According to r2SCAN with HSE06's shift, amorphous Ga51In30Al11Sn8 oxide (remark: a learned potential made the glass) has a refractive index at 633 nm of 1.958.
Experiment gives Sc5Sn3 (P63/mcm) a volume of 22.85 Å³/atom (diffraction). According to rev-vdW-DF2, Sc5Sn3 (P63/mcm) has a volume of 23.0 Å³ per atom.